{"compound": "Li3N", "space_group": "P6/mmm", "system": "neutral Li vacancy (2-fold site), under +1% of biaxial strain in the (0001) plane, 32-atom cell, Li-rich", "method": "DFT (PBE)", "defect formation energy [eV]": 2.75}
{"compound": "karrooite (MgO5Ti2)", "space_group": "Cmcm", "system": "(100) biaxial strain, ε = +1%", "method": "DFT (PBEsol)", "theoretical band gap [eV]": 2.85, "experimental value": "unstrained MgO5Ti2 (Cmcm): band gap 3.6 eV (298 K)"}
{"compound": "F4Nb", "space_group": "Immm", "method": "r2SCAN+rVV10", "net moment [μB/atom]": 0.00}
{"compound": "FLuS", "space_group": "P4/nmm", "method": "r2SCAN meta-GGA", "bulk modulus [GPa]": 122}
{"compound": "Bi2Na2OTi2", "space_group": "I4/mmm", "method": "PBEsol+DMFT at 600 K with a fixed double counting", "magnetic ions' share of the states at the poorer edge of the gap by DMFT, taken as 0 if there is no gap or a wide band sets it [%]": 0.0}
{"compound": "ZnAgSb", "space_group": "F-43m", "method": "DFT (PBEsol)", "lowest optical phonon at the zone centre (negative if imaginary) [cm⁻¹]": 92.89}
{"compound": "Zr2IBr2Cl3", "space_group": "Amm2", "method": "r2SCAN+rVV10", "density [g/cm³]": 3.83, "energy above competing phases [meV/atom]": 16, "cohesive energy [eV/atom]": 4.27}
{"compound": "As4Co3Ni3P2", "space_group": "Cm", "system": "(010) biaxial strain, ε = +0.8%", "method": "DFT (PBEsol)", "lattice constant a [Å]": 18.50, "lattice constant b [Å]": 3.358, "lattice constant c [Å]": 5.015, "density [g/cm³]": 7.618, "mean distance to the nearest neighbour [Å]": 2.241, "shortest distance from As to its first shell of neighbours [Å]": 2.259}
{"compound": "GaNV2 MAX phase", "method": "r2SCAN meta-GGA", "density [g/cm³]": 6.68, "energy above competing phases [meV/atom]": 0, "cohesive energy [eV/atom]": 5.10}
{"compound": "BiSbSeTe2", "space_group": "R3m", "method": "MACE-MPA-0+D3(BJ) (machine-learned potential)", "elastic constant C44 [GPa]": 24.99, "Poisson's ratio (Hill average)": 0.281}
{"compound": "As2Cd", "space_group": "I4122", "method": "r2SCAN, on the structure from HSE06, of the electrons alone, at long wavelengths", "refractive index in r2SCAN": 3.509, "birefringence in r2SCAN": 0.334, "experimental value": "size of the birefringence 0.3 (at 10000 nm, optically positive, infrared dispersion of the refractive indices)"}
{"compound": "Sr2NiFeO6", "space_group": "Fm-3m", "method": "r2SCAN+U", "net moment [μB/atom]": 0.47, "experimental value": "SrFe0.5Ni0.5O3 (alloy, Pm-3m): saturation moment per atom 0.36 μB (5 K, SQUID magnetometry)"}
{"compound": "AlCuMn2Si3", "space_group": "I4mm", "method": "r2SCAN meta-GGA", "density [g/cm³]": 5.85, "cohesive energy [eV/atom]": 4.19, "states at Fermi level [per eV per atom]": 0.077}
{"compound": "Ag3As2Na2Rb", "space_group": "R-3m", "method": "HSE06 hybrid DFT", "theoretical least direct gap [eV]": 1.03}
{"compound": "matlockite-type SrFBr", "space_group": "P4/nmm", "method": "vdW-DF-C09", "volume [Å³/atom]": 20.9}
{"compound": "AlSb", "method": "DFT (PBE)", "shear modulus (Hill average) [GPa]": 28.75, "Young's modulus (Hill average) [GPa]": 72.26, "elastic constant C11 [GPa]": 76.50, "elastic constant C12 [GPa]": 35.96, "elastic constant C44 [GPa]": 36.35, "Poisson's ratio (Hill average)": 0.257, "experimental value": "shear modulus 31.9 GPa, Young's modulus 79.4 GPa (zincblende, isotropic polycrystal average), C11 89.4 GPa (cubic ZnS structure), C12 44.27 GPa (single crystal, 300 K), C44 40.76 GPa, Poisson's ratio 0.268 (isotropic average of measured elastic constants)"}